When Zn2As2Te in P2221 (temperature: 300, grain: 50) is calculated with Boltzmann equation in PET-MAD, on a structure that the potential relaxed and DFT didn't, the off-diagonal fraction κ_OD/κ_L at 300 K (phonon Boltzmann transport, MLFF) is 2 %, the relative weight of the four-phonon channel in the scattering of phonons that carry heat, from MLIP-based Boltzmann transport at 300 K is 8 %, the cutoff MFP giving half of the total lattice thermal conductivity at 300 K by the BTE with a machine-learned force field is 101.5 nm and the mean LTC in 50 nm grains at 300 K from Boltzmann transport calculations using a machine-learned force field is 2.12 W m⁻¹ K⁻¹.
We ran DFT-PBEsol on rutile-type SiO2 (2.5 GPa) (remark: without LO-TO splitting) and found that its highest optical phonon frequency at Γ is 936 cm^-1. Experimentally, SiO2 (P42/mnm) at ambient pressure has a highest zone-centre phonon of 966.2 cm⁻¹ (Raman).
When V2WCl7 in No. 8 is calculated with r²SCAN+U, the highest magnetic moment on any atom is 2.45 μ_B, the saturation magnetisation μ_0M_s is 0.00 T and the energy by which FM order is favored over the best competing order is -33 meV per magnetic atom.
We ran DFT (r2SCAN) on Li4RuRhSi3 in No. 156 and found that its volume is 13.3 Å3/atom.